First-principles data

| Compound | Space group | System | Functional | Remark | Result | lab value |
|---|---|---|---|---|---|---|
| Tl2PbZnF6 | R-3, no. 148 | - | r²SCAN | - | energy above hull 34 meV/atom; cohesive energy 3.66 eV/atom; density 7.71 g/cm³; formation energy with spin-orbit coupling -2.212 eV/atom | - |
| Ba2N2Se | C2/c, no. 15 | - | r2SCAN+rVV10 | - | elastic constant (C46) -14.8 GPa | - |
| Bi6MgO4(PO4)4 | P-1 | - | r2SCAN + SOC | - | valence spin splitting 0.00 meV; valence spin splitting coefficient α 0.00 eV Å; conduction spin splitting 0.00 meV; conduction spin splitting coefficient α 0.00 eV Å | - |
| Sr3CdPtO6 | R-3c, no. 167 | - | r²SCAN | - | bulk over shear modulus 1.93; longitudinal sound speed 5.26 km/s; transverse sound speed 2.91 km/s; mean sound speed 3.25 km/s; Debye temperature 399 K; minimum lattice thermal conductivity 1.1 W/(m K) | - |
| indium-gallium-zinc-oxygen glass (14.3 at.% In, 14.3 at.% Ga, 14.3 at.% Zn and 57.1 at.% O) | - | substitutional calcium impurity at the zinc site (Ca_Zn), avg. over sites | HSE | this method failed its lab check; a learned potential made the glass; the carrier often lies away from the defect | transition level above valence band (+1/0) 0.59 eV; transition level below conduction band (+1/0) 2.10 eV | - |
| Co2CuGe | I4/mmm, no. 139 | - | r²SCAN | - | resistivity times mean free path along worst axis 19.2 ×10⁻¹⁶ Ω m² | - |
| KYCuSe3 | P2_1/m, no. 11 | - | r2SCAN+rVV10 | - | electrons per atom (filled shells, K 3p) 6.0; band centre from the Fermi level (filled shells, K 3p) -13.22 eV; electrons per atom (filled shells, Y 4d) 1.8; electrons per atom (filled shells, Cu 3d) 9.6; band centre from the Fermi level (filled shells, Cu 3d) -2.45 eV; electrons per atom (filled shells, Se 4p) 4.8 | - |
| SrLa2ZnO5 | P21/c | - | r²SCAN | - | volume 15.1 Å³/atom | - |
| zirconium monosulfide (ZrS) | P4/nmm, no. 129 | -2% [100] uniaxial strain | vdW-DF3-opt1 | - | volume 17.5 Å³/atom | unstrained ZrS (P4/nmm): volume 19.88 Å³/atom (diffraction) |
| C7H7LaN2O8(11-2) slab | P-1, no. 2 | terminated by H (out of H2O2), with HO (out of H2O), H (out of H2O), H, HO2 (out of H2O2) and H beneath, from the bulk band edges | r2SCAN+rVV10 | - | surface electron affinity 3.59 eV | - |
| CaBeOsO5 | C2/c, no. 15 | - | r²SCAN | - | resistivity times mean free path along worst axis 253 ×10⁻¹⁶ Ω m² | - |
| Mo3Mn3C | Fd-3m | - | r²SCAN | - | largest atomic moment 3.09 μB; magnetisation 0.37 T; size of the spin polarisation at Fermi level 14 % | - |